At the DFT-r2SCAN level, the titanium ruthenium gallium germanide Ti3RuGa2Ge3 in P1 shows a volume of 16 Å³ per atom.
At the PET-OMat-S (machine-learned potential) level, Ca2Fe3RuSi2P2 in C2 shows a volume of 15 Å³ per atom.
At the DFT-r2SCAN level, GdNbSiN4 in Cc shows a volume of 15 Å³ per atom.
According to DFT-r2SCAN, ZrPtAl5 in P4/mmm has a volume of 17 Å³ per atom.
According to r2SCAN+rVV10, the cesium sodium titanium telluride Cs2Na2TiTe4 in C222 has a volume of 41 Å³ per atom.
At the DFT-r2SCAN level, Ba2Pd4AuBi3 intermetallic in P-4m2 shows a volume of 26 Å³ per atom.
According to DFT-r2SCAN, the hafnium carbide Hf4C in Pm-3m has a volume of 19 Å³ per atom.
According to DFT-r2SCAN, HfPt2 in I4/mmm has a volume of 17 Å³ per atom.
At the DFT-r2SCAN level, PtSe in P42/m shows a volume of 20 Å³ per atom.
At the r2SCANh level, GaAsO4 in C2221 shows a volume of 15 Å³ per atom. Experimentally, GaAsO4 (P3121) has a volume of 13.63 Å³/atom (293 K, diffraction).
According to r2SCAN+rVV10, the cesium copper titanium sulfide Cs2Cu2TiS4 in P42/mcm has a volume of 24 Å³ per atom.
According to DFT-r2SCAN, ScRhCu2 intermetallic in P63mc has a volume of 15 Å³ per atom.
At the rev-vdW-DF2 level, ordered PtS0.75Se0.75Te0.5 in Cm shows a volume of 21 Å³ per atom.
According to Stillinger-Weber (force field), ordered Hg0.125Zn0.875S0.75Te0.25 in P3m1 (+1% biaxial strain in the (0001) plane) has a volume of 23 Å³ per atom.
At the r2SCAN+U level, the lanthanum nickel palladium oxide La2NiPdO6 in P21/c shows a volume of 12 Å³ per atom.
According to DFT-r2SCAN, ordered Si0.5Ge0.5 in P-4m2 (+2% uniaxial strain along [100]) has a volume of 22 Å³ per atom.
According to PET-MAD-S 1.6+D3(BJ) (machine-learned potential), ordered CsK0.5Rb0.5Se0.5S0.5 in I212121 has a volume of 42 Å³ per atom.
According to DFT-r2SCAN, YScNi2B2C2 in P4mm has a volume of 11 Å³ per atom.
At the DFT-PBEsol level, Mg3RhPt2 in P-3m1 shows a volume of 15 Å³ per atom.
According to r2SCAN+U, V3(PO4)2 in C2/m has a volume of 10 Å³ per atom.
According to DFT-PBEsol, β-B2O3 in Cmc21 has a volume of 7 Å³ per atom. Experiment gives B2O3 (P3121) a volume of 9.05 Å³/atom (diffraction).
According to r2SCAN+rVV10, CsRb2As in P63/mmc has a volume of 44 Å³ per atom.
At the DFT-r2SCAN level, ordered ZrCu2Ga0.5Al0.5 in P-3m1 shows a volume of 15 Å³ per atom.
According to r2SCAN+rVV10, the thorium osmium rhodium telluride Th4OsRhTe2 in P2/m has a volume of 29 Å³ per atom.
According to SevenNet-0 (machine-learned potential), Li3SbS3Te in R3m has a volume of 33 Å³ per atom.
According to r2SCAN+rVV10, the thallium copper osmium chloride TlCu2OsCl8 in P-1 has a volume of 24 Å³ per atom.
According to r2SCAN+SOC, Lu3CP in Cmcm has a volume of 19 Å³ per atom.
At the DFT-r2SCAN level, ordered Mg0.5Zn0.5O in Pmc21 shows a volume of 12 Å³ per atom.
At the DFT-r2SCAN level, CoPS in Pbca shows a volume of 13 Å³ per atom.
At the DFT-r2SCAN level, the platinum ruthenium oxide PtRu2O6 in P-3m1 shows a volume of 11 Å³ per atom.
According to r2SCAN+U, NaCuPO4 in P212121 has a volume of 12 Å³ per atom. Experiment gives NaCuPO4 (P21/c) a volume of 10.92 Å³/atom (297 K, diffraction).
According to DFT-PBEsol, wurtzite BAs in P63mc has a volume of 14 Å³ per atom. When BAs (F-43m) is measured, the volume is 13.63 Å³/atom (diffraction).